Computed values

| Formula | Symmetry | System | Method | Remark | Result | expt. |
|---|---|---|---|---|---|---|
| Cd2Zn3SSe4 | #160 | - | r2SCAN0 | - | calculated direct band gap 2.800 eV | - |
| CaZrPb2O6 | #99 | - | PBEsol | - | calculated direct band gap 1.698 eV | - |
| CsPSSe2 | #71 | - | HSE06 | - | calculated direct band gap 2.413 eV | - |
| Pb3Ge3S2Se2Te2 | Cm | on the lattice of Sn3Ge3S2Se2Te2 | SG4 | - | calculated direct band gap 0.318 eV | - |
| CaMgSbI | - | sheet, bilayer, 0° twist, I atop Ca | HSE06+D3 | - | calculated direct band gap 2.731 eV; binding energy per unit area between the two layers 0.124 J m-2 | - |
| Li2PdSe2 | #36 | - | rev-vdW-DF2 | - | calculated direct band gap 1.071 eV | - |
| chalcopyrite zinc silicon phosphide | - | -1% uniaxial strain parallel to [110] | PBEsol | - | calculated direct band gap 1.211 eV | unstrained ZnSiP2 (I-42d): smallest direct gap = 2.96 eV (300 K, electroreflectance) |
| Hf2SnS2Se4 | #156 | +1% uniaxial strain parallel to [11-20] | HSE06+D3(BJ) | - | calculated direct band gap 1.984 eV; ΔE vs. the undeformed cell 0.900 meV atom⁻¹; uniaxial stress σ (positive in tension) 1.239 GPa | - |
| ordered CrS1.5Se0.5 | #156 | at a pressure of 6 GPa | HSE06+D3(BJ) | - | calculated direct band gap 0.963 eV | - |
| GaAl4P2As3 | #160 | - | evGW@r2SCAN | - | calculated direct band gap 2.809 eV | - |
| Ti2SnS6 | #164 | - | B3LYP | - | calculated direct band gap 1.626 eV | - |
| GeSi7 | Pmm2 | +1% uniaxial strain along [001] | LDA | - | calculated direct band gap 0.617 eV | - |
| BaZrSn2O7 | C2 | - | HSE06 | - | calculated direct band gap 4.356 eV | - |
| Pb2TiF8 | #12 | fixed Sn2TiF8 cell | vdW-DF-cx | - | calculated direct band gap 2.902 eV | - |
| Sc4N2Te3 | #62 | -1.5% uniaxial strain parallel to [100] | r2SCANh | - | calculated direct band gap 1.902 eV | - |
| LiClF2 | R-3m | - | HSE06 | - | calculated direct band gap 3.444 eV | - |
| Sr3SiO | #74 | under biaxial strain of +1% in the (100) plane, other dimensions fixed | HSE06 | - | calculated direct band gap 0.643 eV; ΔE vs. the undeformed cell 1.830 meV atom⁻¹; average in-plane stress (tensile positive) 1.234 GPa | unstrained Sr3SiO (Pnma): band gap = 0.84 eV (powder, diffuse reflectance) |
| Sr3Ti2SnO9 | #164 | [11-20] axis strained by -3.6%, remaining dimensions unchanged | DD-RSH-CAM | - | calculated direct band gap 5.805 eV | - |
| SbSO | #139 | -2% uniaxial strain parallel to [110] | HSE06 | doubtful | calculated direct band gap 1.149 eV | - |
| C6N4 | P21/c | at 2 GPa | PBEsol+D3(BJ) | - | calculated direct band gap 1.921 eV | - |
| C2H12B2N2 | #14 | - | LDA | - | calculated direct band gap 5.967 eV | - |
| rutile tin dioxide | - | +1% (100) biaxial strain | M08-SO | - | calculated direct band gap 6.038 eV | SnO2 (P42/mnm): band gap = 3.7 eV (n-type) |
| AgScSiSe4 | #82 | - | MS1 | - | calculated direct band gap 2.025 eV | - |
| KLa2NbO6 | C2/m | -1.5% biaxial strain in the (010) plane | LDA | - | calculated direct band gap 3.786 eV | - |
| La3CuZrS7 | P63 | +2.4% biaxial strain in the (10-10) plane, other dimensions held | r2SCAN | - | calculated direct band gap 2.216 eV | - |
| AlBP2 | #31 | - | GLLB-SC | - | calculated direct band gap 1.201 eV | - |
| β-HgS | F-43m | -1% uniaxial strain along [001] | HSEsol | - | calculated direct band gap 0.313 eV; ΔE vs. the undeformed cell 0.446 meV atom⁻¹; uniaxial stress σ (positive in tension) -0.470 GPa | HgS (F-43m): optical gap = 0.54 eV (film, absorption edge from transmission and reflection) |
| B2GaAl2N5 | I-4m2 | - | mBJ | - | calculated direct band gap 4.689 eV | - |
| rhombohedral perovskite lanthanum aluminate | - | -1% (10-10) biaxial strain | CAM-B3LYP | - | calculated direct band gap 8.521 eV | unstrained LaAlO3 (perovskite, R-3c): band gap = 5.6 eV |
| KTlInTaSe4 | #23 | - | rev-vdW-DF2 | - | calculated direct band gap 1.845 eV | - |
| Ba2TiOS3 | #71 | fixed Ba2HfOS3 cell | r2SCAN | - | calculated direct band gap 1.123 eV | - |
| Rb4K8SbAsBi2 | Imm2 | at 4 GPa | r2SCAN | - | calculated direct band gap 0.966 eV | - |